Calculated properties

With r2SCAN+SOC, we obtain for IrRhZnAl [F-43m, cubic] a volume per atom of 13.3 Å³ per atom.
With r2SCAN+rVV10, we obtain for FeTaSe2 [P2_1/c, monoclinic] a volume per atom of 20.1 Å³ per atom.
Calculations on Al2O3 [Pnnm, orthorhombic] with r²SCAN yield a volume per atom of 10.2 Å³ per atom. Measurements on Al2O3 (R-3c) find a volume of 8.47 Å³/atom (diffraction).
Calculations on PbCl4 [I-42m, tetragonal] with SevenNet-l3i5+D3(BJ) (machine-learned potential) yield a volume per atom of 31.5 Å³ per atom. Experiment gives PbCl4 (C2/c) a volume of 30.40 Å³/atom (150 K, diffraction).
Calculations on Ba2TeF2 [I4/mmm, tetragonal] with r²SCAN yield a volume per atom of 26.9 Å³ per atom.
Calculations on LiY2CrO6 [P2_1/c, monoclinic] with r2SCAN+U yield a volume per atom of 10.7 Å³ per atom.
With r²SCAN, we obtain for V2Sn [I4/mmm, tetragonal] (at 6 GPa) a volume per atom of 15.1 Å³ per atom.
With HSE06, we obtain for scheelite-type LiSmMo2O8 [I-4, tetragonal] a volume per atom of 12.7 Å³ per atom.
With HSE06, we obtain for V3Al [P4/mmm, tetragonal] (-1.6% biaxial strain in the (100) plane) a volume per atom of 13.3 Å³ per atom.
Calculations on L12 Ni3Al with r²SCAN yield a volume per atom of 11.0 Å³ per atom.
Calculations on YHf2Al6 [P6/mmm, hexagonal] with r²SCAN yield a volume per atom of 18.4 Å³ per atom.
Calculations on ScFe3 [R-3m, rhombohedral] with r²SCAN yield a volume per atom of 14.3 Å³ per atom.
With r²SCAN, we obtain for CuAuGa2O4 [P-6m2, hexagonal] a volume per atom of 11.5 Å³ per atom.
Calculations on LiF2H [R-3m, rhombohedral] with r²SCAN yield a volume per atom of 8.2 Å³ per atom.
With PBEsol, we obtain for AgAuS2 [C2/m, monoclinic] a volume per atom of 19.6 Å³ per atom.
Calculations on Mg2ZnO3 [I4/mmm, tetragonal] with r²SCAN yield a volume per atom of 9.4 Å³ per atom.
Calculations on Ta4NbRh5 [P4/mmm] with r²SCAN yield a volume per atom of 15.6 Å³ per atom.
With r2SCAN+rVV10, we obtain for ScTe [P6_3/mmc, hexagonal] a volume per atom of 25.1 Å³ per atom. As measured, it has a volume of 24.71 Å³/atom (293 K, diffraction).
With r²SCAN, we obtain for Cs3Hg6Tl [R-3m, rhombohedral] a volume per atom of 41.2 Å³ per atom.
With r²SCAN, we obtain for Cs3KSnO4 [P2_1/c, monoclinic] a volume per atom of 24.4 Å³ per atom.
With r²SCAN, we obtain for NdRuAsO [P4/nmm] a volume per atom of 17.5 Å³ per atom.
With r2SCAN+rVV10, we obtain for Fr4TlSbCl12 [P4/mmm, tetragonal] a volume per atom of 31.7 Å³ per atom.
With r2SCAN+U, we obtain for Cs2LiCoO4 [Fddd, orthorhombic] a volume per atom of 19.7 Å³ per atom.
With r²SCAN, we obtain for TlPbZrTaO6 [Pmn21] a volume per atom of 13.9 Å³ per atom.